Computed values

Formula & Symmetry & Case & Functional & Remark & Highest zone-center phonon frequency [cm-1] & expt. \\
\hline
O1 P1 U1 & No. 129 & - & SevenNet-l3i5 (machine-learned potential) & without LO-TO splitting & 335 & - \\
Ba3Fe2TeO9 & P63mc & - & r2SCAN+U & without LO-TO splitting & 742 & - \\
Cs1 S1 & No. 187 & - & DFT (r2SCAN) & without LO-TO splitting & 456 & - \\
Al2 Cu1 Ti1 & No. 119 & - & hybrid DFT (HSE06) & without LO-TO splitting & 358 & - \\
Sr2LaGaO5 & Fmmm & - & DFT (r2SCAN) & without LO-TO splitting & 718 & - \\
sibirskite (CaBO$_{2}$(OH)) & - & - & DFT (r2SCAN) & without LO-TO splitting & 2936 & - \\
Mg2 O14 Sb3 Y3 & No. 166 & - & DFT (r2SCAN) & has imaginary modes; without LO-TO splitting & 815 & - \\
In1 Mg1 Zn1 & No. 216 & - & DFT (r2SCAN) & without LO-TO splitting & 207 & - \\
K2NaNiF6 & I4/mmm & - & r2SCAN+U & without LO-TO splitting & 639 & - \\
Nb5Mo3 & P4/mmm & at 6 GPa & PET-OMat-S (machine-learned potential) & without LO-TO splitting & 259 & - \\
Cs2ZnI3Cl & Immm & - & PET-MAD-S 1.6 (machine-learned potential) & without LO-TO splitting & 135 & - \\
Co1 Mn2 Ni3 Sc2 & No. 69 & - & hybrid DFT (HSE06) & without LO-TO splitting & 307 & - \\
PtS & P42/m & - & DFT (r2SCAN) & without LO-TO splitting & 443 & - \\
Bi4 Sc2 Sr3 & No. 12 & - & r2SCAN+rVV10 & without LO-TO splitting & 252 & - \\
CBrN & R3m & - & rVV10 & without LO-TO splitting & 2158 & CBrN (Pmmn): highest zone-centre phonon 2190 cm⁻¹ (polycrystal, 78 K, Raman) \\
C14H8S6 & P21/c & at 2 GPa & r2SCAN+D3(BJ) & without LO-TO splitting & 3297 & - \\